According to HSE, N substituting for O (N_O) in rock-salt CaO has an E(+1/0) - E_VBM of 1.00 eV, an E_CBM - E(+1/0) of 4.31 eV, an E(0/-1) - E_VBM of 2.48 eV and an E_CBM - E(0/-1) of 2.83 eV.
At the GGA-PBEsol level, a neutral H interstitial (H_i) in Nb3 Ru1 (Fm-3m) (32-atom cell) shows a density of electronic states g(E) within roughly 0.4 eV on either side of the Fermi level of 0.561 states/eV per atom.
At the r²SCAN level, InGa3N4 (P-43m) shows a conduction-band effective mass of 0.14 m_0.
At the vdW-DF level, Br2 O1 Sn2 (C2/m) (remark: doubtful: it relaxed to a cell whose proportions differ from the given one's by over 8%) shows a conduction-band effective mass of 0.75 m_0.
According to r2SCAN with HSE06 band edges, a N self-interstitial (N_i) in N2 Sr2 Zn1 (I4/mmm) (in the growth that favours it most) has a defect formation energy at the valence band maximum (q = +1) of 1.97 eV, a defect formation energy at the valence band maximum (q = 0) of 2.58 eV, a defect formation energy at the valence band maximum (q = -1) of 3.80 eV, a defect formation energy at the valence band maximum (q = -2) of 5.96 eV and a defect formation energy at the valence band maximum (q = -3) of 7.62 eV.
At the HSE level, Fe1 Hf2 Pt1 Sb2 (I-42d) shows a calculated E_g^dir of 1.73 eV, a calculated band gap including spin-orbit coupling of 1.65 eV and a calculated spin-orbit-corrected direct band-gap energy of 1.69 eV.
According to r²SCAN, Si2 W1 Zr1 (Imm2) has a density of electronic states g(E) within roughly 0.2 eV on either side of the Fermi level of 0.400 states/eV per atom, an average electron speed at the Fermi level of 4.843 10⁵ m/s, a Drude plasma energy ħω_p averaged over directions of 3.982 eV and a directionally averaged resistivity–mean free path product of 17.73 10⁻¹⁶ Ω m².
At the r²SCAN level, MgMnO3 ilmenite shows a phonon mean free path at which the normalized cumulative κ_L reaches 0.5 (BTE with r2SCAN, T = 300 K) of 56.1 nm and a proportion of heat-carrying phonon scattering due to four-phonon interactions in an r2SCAN BTE calculation at 300 K of 4.2 %.
According to r2SCAN+rVV10, the (0001) surface of ZrNBr (R-3m) (ending in Br over Zr) has a shift of the outer Br atoms toward the vacuum, relative to the slab midplane of 0.00 angstrom.
According to PBE0, In2 O16 Rb2 Te6 (P-1) has a heat of formation of -1.3 eV per atom.
At the r²SCAN level, Ni2 Sc2 Si1 (Immm) shows a lowest optical phonon frequency at Γ (imaginary shown as negative) of 166.3 1/cm.
According to LDA, LiAlO2 (Pnma) (compare: structure) has a LDA equilibrium volume of 7.49 Å³/atom and a LDA-calculated formation enthalpy ΔH_f at 0 K of -3.042 eV per atom. Experimentally, LiAlO2 (P41212) has a volume of 10.43 Å³/atom (345 K, diffraction) and a formation enthalpy of -1190 kJ/mol, or -3.08 eV/atom (298 K, Kubaschewski's thermochemical tables).
At the HSE level, Ba1 Mo1 O3 (Cm) shows a high-frequency dielectric constant of 8.10, an optical index n of 2.85, a double refraction of 0.794, a normal-incidence reflectivity from ε_∞ of 0.230 and an electronic part of the polarisability (α_el) of 12.2 Å³ per formula unit.
At the optB88-vdW level, S2 Sn1 (Pnnm) (on the lattice of PbS2) shows a lowest optical phonon frequency at Γ (imaginary shown as negative) of -91.86 1/cm.
At the HSE level, Cu2 O11 Ta4 (C2/c) shows a high-frequency dielectric constant of 5.03, a frequency of the lowest-lying optic mode at the zone centre of 41 1/cm and a wavenumber of the highest vibrational mode at the Brillouin zone center with TO–LO splitting of 919 1/cm.
At the r2SCAN+rVV10 level, a (0001)-oriented surface of Mn1 O8 Pt3 (R-3m) (outermost layer 4 O, subsurface MnPt3) shows a surface energy γ of 0.2 J m⁻².
According to r²SCAN, Am1 O12 Sb5 (R-3m) has a heat of formation of -1.8 eV per atom.
According to r²SCAN, Ga1 Mn1 Ru1 V1 (F-43m) has an electronic density of states at the Fermi level N(E_F) of 0.42 per eV per atom.
According to r²SCAN, Sr3Pt2In3 (C2/m) has a ħω_p (intraband, unscreened) of 3.91 eV, a smallest eigenvalue of the unscreened plasma frequency tensor of 3.18 eV, a first (lowest) plasmon energy of 10.55 eV, a localised surface plasmon Q factor (−ε_1/ε_2) for 633 nm light of 0.70, a solar absorptance at zero transmittance of 37 % and a luminous transmittance of a 10 nm thick film of 39 %.
At the PBEsol+U level, an atomically thin sheet of Cl1 Cr1 O1 shows a largest local magnetic moment (spin contribution) of 3.056 μ_B.
At the r²SCAN level, ordered PmMg1.5Hg1.5 (R3m) shows a heat of formation of -0.5 eV per atom.
At the r2SCAN with HSE06 band edges level, an Al interstitial (Al_i) in cubic diamond (C) (in the growth that favours it most) shows a defect formation energy at the valence band maximum (q = +3) of 13.62 eV, a defect formation energy at the valence band maximum (q = +2) of 14.29 eV and a defect formation energy at the valence band maximum (q = +1) of 15.91 eV.
According to r²SCAN, Co3 Ir3 Mo2 (Amm2) has a plasma frequency ω_p of 2.57 eV, an rms band velocity at the Fermi level of 2.34 ×10⁵ m/s, a bulk resistivity × electron mean free path of 19.6 ×10⁻¹⁶ Ω m², a ħω_p,min of 2.28 eV, a largest intraband plasma frequency of 2.81 eV and a ρ × λ (best axis) of 15.9 ×10⁻¹⁶ Ω m².
At the r2SCAN+rVV10 level, C10H16N2O9S3 (P-1) shows a V/N of 9 Å³/atom.